DFT results

LaO3Sc (P21/m, No. 11) / MS1 / conduction-band effective mass: 0.81 m₀
N4Na2NpPa (P2/m, No. 10) / DFT-r2SCAN / conduction-band effective mass: 9.60 m₀
Sr3VN3 (Cmcm) / DFT-PBEsol / conduction-band effective mass: 0.99 m₀
Bi3ClS2Se2 (C2/m, No. 12) / r²SCAN+rVV10 / conduction-band effective mass: 0.18 m₀
B2GeO6Sr (R-3, No. 148) / DFT-r2SCAN / conduction-band effective mass: 1.20 m₀
AsFO2Pb (Cmcm, No. 63) / DFT-r2SCAN / conduction-band effective mass: 0.52 m₀
GaAl3As2BiSb (Cm) / DFT-r2SCAN / conduction-band effective mass: 0.09 m₀
HgTe3Zn2 (Imm2, No. 44) / GLLB-SC / conduction-band effective mass: 0.05 m₀
Cs4Au2HCl (P2/m) / DFT-PBEsol (remark: doubtful) / conduction-band effective mass: 0.52 m₀
Rb4STe (R-3m, No. 166) / DFT-r2SCAN / conduction-band effective mass: 0.33 m₀
CaLi2PuS4 (I-4m2, No. 119) / DFT-r2SCAN / conduction-band effective mass: 17.00 m₀
Cs3KO5Sb2 (Cm, No. 8) / r²SCAN+rVV10 / conduction-band effective mass: 1.70 m₀
MgCdSeTe (I212121) / DFT-r2SCAN / conduction-band effective mass: 0.17 m₀
Rb8IBr4Cl3 (R-3m) / r²SCAN+rVV10 / conduction-band effective mass: 0.40 m₀
KNa2Sc3Se6 (Cm) / vdW-DF3-opt2 (remark: doubtful) / conduction-band effective mass: 0.85 m₀
CuAu-ordered CuInS2 (P-4m2, No. 115) / DFT-HSE06 / conduction-band effective mass: 0.15 m₀ [lab value: CuInS2 (I-42d): electron mass = 0.16 m_e]